First-principles data

Within r²SCAN, Pt migration by the interstitial mechanism in HfSiO4 in I41/amd (zircon-type, charge 0) is found to have an E_mig along [0 0 1] of 0.80 eV and a migration barrier ΔE_m in all three dimensions (upper limit) of 2.74 eV.

Within r²SCAN, TiTe3O8 in Ia-3 is found to have a wavenumber of the highest-lying longitudinal polar phonon of 804 cm^-1.

Ca2InTaO6 in P21/c was studied in r²SCAN, where its B_0 equals 165 GPa.

Within HSE06, chlorine at the oxygen position (Cl_O) in post-aragonite BaCO3 (Wyck. 4e, frac. coords [0.25, 0.55, 0.63]) (remark: further charges may be stable) is found to have an ε(1+/0) − E_v of 3.64 eV, an E_c − ε(1+/0) of 2.83 eV, an ε(0/1-) − E_v of 3.84 eV and an E_c − ε(0/1-) of 2.63 eV.

Within EAM (force field), AlPd3 in Pm-3m is found to have a polycrystalline longitudinal sound velocity of 4.713 km/s, a transverse wave speed c_T in a polycrystalline solid of 2.137 km/s and an elastic-constant Debye temperature T_D of 289.8 K.

Within r²SCAN, Li2Sb in P-62c is found to have a ħω_p (intraband, unscreened) of 2.85 eV, a minimum principal-axis bare plasma energy ħω_p,min of 0.54 eV, a lowest-energy plasmon of 13.29 eV, an interband transition threshold of 0.42 eV and an absorptance averaged over the solar spectrum in the opaque limit of 61 %.

Within HSE06 + spin-orbit coupling, K2SrCdSb2 in Pmc21 is found to have an intrinsic a-axis thermopower at 600 K of -386 μV/K, an intrinsic a-axis thermopower at 900 K of -280 μV/K, an intrinsic Seebeck coefficient along the b axis at 600 K of -615 μV/K, an intrinsic Seebeck coefficient along the b axis at 900 K of -434 μV/K, an undoped thermopower at 600 K with ∇T along c of -190 μV/K and an undoped thermopower at 900 K with ∇T along c of -141 μV/K.

When Y2O3 (C2/m) is measured, the density is 5.43 g/cm³ (monoclinic) and the bulk modulus is 159 GPa (powder, pressure-volume equation of state). When Y2O3 (Ia-3) is measured, the shear modulus is 67 GPa, the Young's modulus is 173 GPa and the Poisson's ratio is 0.3. monoclinic Y2O3 in C2/m was studied in r²SCAN, where its modulus of rigidity (G) equals 69.5 GPa, its elastic modulus equals 181 GPa, its lateral contraction ratio ν equals 0.30, its density equals 5.45 g cm⁻³, its K equals 152 GPa and its universal elastic anisotropy index equals 0.88.

Within r²SCAN+rVV10 and r²SCAN, SrTeS3 in Pna21 is found to have an α_e of 1.35, a polaron binding energy E_pol (electron) of 38 meV, an e⁻ polaron eff. mass of 0.63 mₑ, a dimensionless Fröhlich hole–phonon coupling constant of 1.19, a hole polaron binding energy of 34 meV and a polaron-renormalized hole effective mass of 0.55 mₑ.

Within r²SCAN with HSE06 band edges, silicon at the nitrogen position (Si_N) in Ca3N2 in R-3c is found to have an unpaired electron number in the q = +1 state of 2, an unpaired electron number in the q = 0 state of 1 and an unpaired electron number in the q = -1 state of 0.00.

Within r²SCAN, In4Zn3MgLa2 in P-4m2 is found to have a D(E_F) of 0.30 per eV per atom.

Within PBEsol, In12Mn in Im-3 is found to have a frequency of the lowest Γ-point optical mode (negative values denote imaginary frequencies) of 45.19 cm^-1.